{"formula": "Ta4AuC2As", "sg": "P-6m2", "case": "+0.8% equibiaxial strain in (0001)", "xc": "DFT (r2SCAN)", "cell parameter a [Å]": 3.286, "unit cell dimension c [Å]": 12.55, "mass per unit volume [g/cm^3]": 14.43, "mean nearest-neighbor separation [Å]": 2.343, "smallest first-neighbour distance of tantalum [Å]": 2.191, "longest Ta–neighbour distance in the first coordination sphere [Å]": 2.229}
{"formula": "Y8BiTe4Se3", "sg": "R-3m", "xc": "DFT (r2SCAN)", "cell parameter a [Å]": 8.519, "unit cell dimension c [Å]": 21.10}
{"formula": "AlGaTe2", "sg": "Cm", "case": "+3% biaxial strain in the (001) plane", "xc": "HSE06+D3", "cell parameter a [Å]": 7.297, "cell length b [Å]": 12.64, "unit cell dimension c [Å]": 8.842, "mass per unit volume [g/cm^3]": 4.473, "mean nearest-neighbor separation [Å]": 2.579, "smallest first-neighbour distance of gallium [Å]": 2.478}
{"formula": "disodium telluride (Na2Te)", "sg": "Fm-3m", "expt.": "a = 7.329 Å (antifluorite)", "xc": "OFR2", "cell parameter a [Å]": 7.187}
{"formula": "Au3In", "sg": "Pmmn", "expt.": "a = 4.746, b = 5.864, c = 5.168 Å (X-ray diffraction, on the paper's own axes)", "xc": "DFT (r2SCAN)", "remark": "doubtful: the k-mesh, or the interpolation on it, may be too coarse", "cell parameter a [Å]": 4.693, "cell length b [Å]": 6.021, "unit cell dimension c [Å]": 5.211, "mean nearest-neighbor separation [Å]": 2.912, "smallest first-neighbour distance of gold [Å]": 2.911, "longest Au–neighbour distance in the first coordination sphere [Å]": 3.035}
{"formula": "C31H19N3", "sg": "Cc", "case": "-1.5% biaxial strain in the (001) plane", "xc": "rVV10", "cell parameter a [Å]": 16.31, "cell length b [Å]": 13.83, "unit cell dimension c [Å]": 9.314, "mass per unit volume [g/cm^3]": 1.374, "mean nearest-neighbor separation [Å]": 1.169, "smallest first-neighbour distance of nitrogen [Å]": 1.166}
{"formula": "Pb3MoO6", "sg": "C2/m", "case": "-2% equibiaxial strain in (001)", "xc": "hybrid DFT (HSE06)", "cell parameter a [Å]": 9.730, "cell length b [Å]": 5.660, "unit cell dimension c [Å]": 6.427, "mass per unit volume [g/cm^3]": 8.861, "mean nearest-neighbor separation [Å]": 2.060, "smallest first-neighbour distance of oxygen [Å]": 1.849}
{"formula": "RbC", "sg": "P-62m", "xc": "DFT (r2SCAN)", "cell parameter a [Å]": 8.124, "unit cell dimension c [Å]": 5.756, "mass per unit volume [g/cm^3]": 2.952, "mean nearest-neighbor separation [Å]": 2.234}
{"formula": "Au2In2Sb", "sg": "P-3m1", "xc": "DFT (r2SCAN)", "cell parameter a [Å]": 4.455, "unit cell dimension c [Å]": 7.015, "mass per unit volume [g/cm^3]": 10.26, "mean nearest-neighbor separation [Å]": 2.813, "smallest first-neighbour distance of gold [Å]": 2.772, "longest Au–neighbour distance in the first coordination sphere [Å]": 2.992}
{"formula": "Ga7P4Sb3", "sg": "R3m", "case": "-0.75% equibiaxial strain in (11-20)", "xc": "DFT (r2SCAN)", "cell parameter a [Å]": 4.045, "unit cell dimension c [Å]": 69.33, "mass per unit volume [g/cm^3]": 4.925, "mean nearest-neighbor separation [Å]": 2.419, "smallest first-neighbour distance of antimony [Å]": 2.548, "longest Sb–neighbour distance in the first coordination sphere [Å]": 2.639}
{"formula": "stannous selenide (SnSe)", "sg": "I4/m", "expt.": "SnSe (Pnma): density = 6.179 g/cm³ (273 K)", "xc": "hybrid DFT (HSE06)", "cell parameter a [Å]": 11.87, "unit cell dimension c [Å]": 3.922, "mass per unit volume [g/cm^3]": 4.753, "mean nearest-neighbor separation [Å]": 2.703, "smallest first-neighbour distance of selenium [Å]": 2.703, "longest Se–neighbour distance in the first coordination sphere [Å]": 3.268}